Crystal & Symmetry & System & Functional & Remark & Result & lab value \\
\hline
scandium nickel arsenide ScNiAs & Pnma, no. 62 & (210) face & RPBE & - & adsorption energy of whole NH3 in RPBE -0.80 eV & - \\
BaAl2O4 & C2 & - & r²SCAN & doubtful & static permittivity 12.6 & - \\
MgWO4 & C2/c & at 300 K & r2SCAN+rVV10 & - & lattice thermal conductivity (a) 6.8 W/(m K); lattice thermal conductivity (b) 1.7 W/(m K); lattice thermal conductivity (c) 7.7 W/(m K) & - \\
Y2HfO5 & Cmcm & - & r²SCAN & - & highest phonon frequency 771 cm-1; highest longitudinal phonon frequency at gamma 771 cm-1; mean phonon frequency 334 cm-1; Debye temperature of the mean phonon frequency 640 K; widest phonon gap 13 cm-1; zero point energy 62.0 meV/atom & - \\
Li$_2$In$_2$SiSe$_6$ & Cc, no. 9 & - & r2SCAN+rVV10 & - & electrons per atom (filled shells, In 5s) 1.0; band centre from the valence band top (filled shells, In 5s) -5.54 eV; electrons per atom (filled shells, In 5p) 1.6; electrons per atom (filled shells, Si 3p) 2.3; electrons per atom (filled shells, Se 4p) 4.6; band centre from the valence band top (filled shells, Se 4p) -1.91 eV & - \\
Ca-Pd-Sn compound CaPdSn$_4$ & Cmmm, no. 65 & - & r²SCAN & - & permittivity at 633 nm (ε1) -13; permittivity at 633 nm (ε2) 21 & - \\
hexagonal Ga$_2$S$_3$ & - & missing gallium atom (v$_{\mathrm{Ga}}$), position 6a, x/a = 0.01, y/b = 0.33, z/c = 0 & HSE & - & transition level above valence band (-1/-2) 2.00 eV; transition level below conduction band (-1/-2) 0.92 eV; transition level above valence band (-2/-3) 2.10 eV; transition level below conduction band (-2/-3) 0.83 eV & - \\
Sc-Ir-Zn compound Sc$_2$IrZn & P4/mmm, no. 123 & - & r²SCAN & - & states at the Fermi level 0.54 per eV per atom & - \\
Y$_4$Te$_3$S$_4$ & C2/m, no. 12 & p-type carriers & HSE06+SOC & - & Seebeck coefficient at 300 K (doping 1e+18 per cm³) 585 μV/K; Seebeck coefficient at 300 K (doping 1e+19 per cm³) 388 μV/K; Seebeck coefficient at 300 K (doping 1e+20 per cm³) 198 μV/K; Seebeck coefficient at 300 K (doping 1e+21 per cm³) 58 μV/K & - \\
Cd2Si2As3P & C2 & - & r²SCAN & - & field gradient Vzz (Cd) 6.33 ×10²¹ V/m²; field gradient's asymmetry (Cd) 0.20; field gradient Vzz (Si) -0.28 ×10²¹ V/m²; field gradient's asymmetry (Si) 0.56; field gradient Vzz (P) -5.14 ×10²¹ V/m²; field gradient's asymmetry (P) 0.83 & - \\
La$_2$SiTe & P6$_3$/mmc, no. 194 & - & r2SCAN+rVV10 & - & reflectance (450 nm) 37 %; reflectance (550 nm) 28 %; reflectance (633 nm) 31 %; reflectance (650 nm) 32 % & - \\
Mg-In-Bi compound Mg$_6$InBi & P4/mmm, no. 123 & - & r²SCAN & metallic, and in good metals electrons carry most of the heat & bulk over shear modulus 2.05; longitudinal sound speed 4.15 km/s; transverse sound speed 2.26 km/s; mean sound speed 2.52 km/s; Debye temperature 264 K; minimum lattice thermal conductivity 0.60 W/(m K) & - \\
AgBiOS & P4/nmm, no. 129 & - & HSE & - & calculated band gap 1.40 eV & band gap 1.5 eV (tetragonal ZrSiCuAs type, powder, diffuse reflectance UV-Vis) \\
tungsten rhenium sulfide WReS$_4$ & P-1, no. 2 & - & rVV10 & - & density of states within about 0.4 eV of the Fermi level 0.320 states/eV per atom; shear modulus (Hill average) 30.26 GPa; Young's modulus (Hill average) 76.74 GPa; Poisson's ratio (Hill average) 0.268 & - \\
LaYScAlO$_6$ & P2$_1$, no. 4 & - & r²SCAN & - & net moment 0.00 μB per atom & - \\
Ta5W4Mo & P4/mmm & - & PET-OMat-S (machine-learned potential) & - & elastic constant C44 56.31 GPa; Poisson's ratio (Hill average) 0.373; longitudinal speed of sound in a polycrystal 4.348 km/s; transverse speed of sound in a polycrystal 1.957 km/s; elastic Debye temperature 255.4 K & - \\
indium tungsten oxide In$_2$WO$_6$ & P4$_2$/mnm, no. 136 & 600 K & r²SCAN & - & lattice thermal conductivity within one 100 nm grain (a) 4.4 W/(m K); lattice thermal conductivity within one 100 nm grain (b) 4.4 W/(m K); lattice thermal conductivity within one 100 nm grain (c) 4.2 W/(m K) & - \\
cesium chromium iodide CsCrI$_3$ & Pbcn, no. 60 & substitutional selenium impurity at the iodine site (Se$_{\mathrm{I}}$) (site 1 of 2), site fraction 1/24 & BLYP & doubtful: it includes the strain energy of another functional's geometry & substitution energy 0.23 eV & - \\
Ba-Pt-Zn compound BaPt$_2$Zn$_2$ & I4/mmm, no. 139 & - & r²SCAN & - & quadrupole coupling size (Zn) 6.55 MHz; highest NQR line (Zn) 1.96 MHz & - \\
Cu2ZnSnS4 & I-4 & -1.5% uniaxial strain along [001] & PET-OMat-S+D3(BJ) (machine-learned potential) & - & energy relative to the unstrained cell 0.590 meV/atom; uniaxial stress, positive in tension -0.631 GPa & - \\
Pm-3m ZrRu(110) on P63mc GaN(11-20), fit 2 & - & - & r2SCAN+rVV10 & - & shortest distance across 2.11 Å; interface dipole -0.0721 eV & - \\
Sc-W-Tc-Os compound ScWTcOs & F-43m, no. 216 & Mössbauer signal from 189Os nuclei & r²SCAN & - & isomer shift against a source of ¹⁸⁹Ir (Os) -1.04 mm/s; quadrupole coupling (Os) 0.00 mm/s & - \\
NbSbO$_4$ & Pna2$_1$, no. 33 & - & r²SCAN & - & volume 13.6 Å³ per atom & volume 13.47 Å³/atom (diffraction) \\
CuAsSe & P-3m1, no. 164 & - & r²SCAN & - & energy of formation -0.11 eV per atom & - \\